compound & space group & functional & remark & result & measured \\
\hline
BaAl$_2$Sb$_2$O$_7$ & R32 & r²SCAN & - & phonon cutoff frequency 1019 cm^-1; highest Γ-point LO phonon wavenumber 1019 cm^-1; ⟨ω$_{ph}$⟩ 375 cm^-1; Debye temperature Θ$_D$ based on the mean phonon frequency ⟨ω⟩ 719 K; largest phonon band gap 169 cm^-1; vibrational energy at 0 K 69.7 meV/atom & - \\
ordoñezite (zinc antimonate) & - & r²SCAN & - & phonon cutoff frequency 795 cm^-1; ⟨ω$_{ph}$⟩ 390 cm^-1; Debye temperature Θ$_D$ based on the mean phonon frequency ⟨ω⟩ 748 K; largest phonon band gap 25 cm^-1; vibrational energy at 0 K 72.5 meV/atom; specific heat capacity at constant volume c$_V$ (T = 298 K) 0.407 J g⁻¹ K⁻¹ & Debye temperature 539 K (tetragonal trirutile, ceramic, calorimetric, heat capacity) \\
ordered Hf$_{0.5}$Ti$_{0.5}$O$_2$ & P2/c & r²SCAN & - & phonon cutoff frequency 861 cm^-1; highest Γ-point LO phonon wavenumber 830 cm^-1; ⟨ω$_{ph}$⟩ 390 cm^-1; Debye temperature Θ$_D$ based on the mean phonon frequency ⟨ω⟩ 748 K; largest phonon band gap 0 cm^-1; vibrational energy at 0 K 72.5 meV/atom & - \\
VO(AsO$_4$) (vanadyl arsenate) & P2$_1$/c & r2SCAN+rVV10 & - & phonon cutoff frequency 1112 cm^-1; highest Γ-point LO phonon wavenumber 1112 cm^-1; ⟨ω$_{ph}$⟩ 438 cm^-1; Debye temperature Θ$_D$ based on the mean phonon frequency ⟨ω⟩ 840 K; largest phonon band gap 142 cm^-1; vibrational energy at 0 K 81.5 meV/atom & - \\
Sr2OTe & P4/nmm & r2SCAN+rVV10 & - & phonon cutoff frequency 471 cm^-1; highest Γ-point LO phonon wavenumber 471 cm^-1; ⟨ω$_{ph}$⟩ 167 cm^-1; Debye temperature Θ$_D$ based on the mean phonon frequency ⟨ω⟩ 320 K; largest phonon band gap 63 cm^-1; vibrational energy at 0 K 31.0 meV/atom & - \\
CrSnIrO$_6$ & P4$_2$nm & r2SCAN+U & may be too low, without LO-TO splitting & phonon cutoff frequency 772 cm^-1 & - \\
Ca$_2$MnGeO$_6$ & P2$_1$/c & r2SCAN+U & - & phonon cutoff frequency 780 cm^-1; ⟨ω$_{ph}$⟩ 366 cm^-1; Debye temperature Θ$_D$ based on the mean phonon frequency ⟨ω⟩ 702 K; largest phonon band gap 69 cm^-1; vibrational energy at 0 K 68.1 meV/atom; specific heat capacity at constant volume c$_V$ (T = 298 K) 0.626 J g⁻¹ K⁻¹ & - \\
Ag$_3$NbSe$_4$ & P$\bar{4}$3m & r2SCAN+rVV10 & - & phonon cutoff frequency 289 cm^-1; highest Γ-point LO phonon wavenumber 286 cm^-1; ⟨ω$_{ph}$⟩ 139 cm^-1; Debye temperature Θ$_D$ based on the mean phonon frequency ⟨ω⟩ 267 K; largest phonon band gap 52 cm^-1; vibrational energy at 0 K 25.9 meV/atom & - \\
SrGaAlTe$_4$ & P4/nbm & r2SCAN+rVV10 & - & phonon cutoff frequency 352 cm^-1; highest Γ-point LO phonon wavenumber 352 cm^-1; ⟨ω$_{ph}$⟩ 132 cm^-1; Debye temperature Θ$_D$ based on the mean phonon frequency ⟨ω⟩ 253 K; largest phonon band gap 59 cm^-1; vibrational energy at 0 K 24.5 meV/atom & - \\
α-MnS & Fm-3m & r²SCAN & - & phonon cutoff frequency 320 cm^-1; highest Γ-point LO phonon wavenumber 320 cm^-1; ⟨ω$_{ph}$⟩ 174 cm^-1; Debye temperature Θ$_D$ based on the mean phonon frequency ⟨ω⟩ 335 K; largest phonon band gap 0 cm^-1; vibrational energy at 0 K 32.4 meV/atom & Debye temperature 299 K (NaCl type, 298 K, diffraction, X-ray Debye-Waller factors) \\
MgSn2O3 & Pnma & r²SCAN & - & phonon cutoff frequency 589 cm^-1; highest Γ-point LO phonon wavenumber 585 cm^-1; ⟨ω$_{ph}$⟩ 295 cm^-1; Debye temperature Θ$_D$ based on the mean phonon frequency ⟨ω⟩ 566 K; largest phonon band gap 23 cm^-1; vibrational energy at 0 K 54.9 meV/atom & - \\
Li2Si3O7 & Pbcm & r²SCAN & - & phonon cutoff frequency 1265 cm^-1; highest Γ-point LO phonon wavenumber 1265 cm^-1; ⟨ω$_{ph}$⟩ 530 cm^-1; Debye temperature Θ$_D$ based on the mean phonon frequency ⟨ω⟩ 1016 K; largest phonon band gap 99 cm^-1; vibrational energy at 0 K 98.5 meV/atom & - \\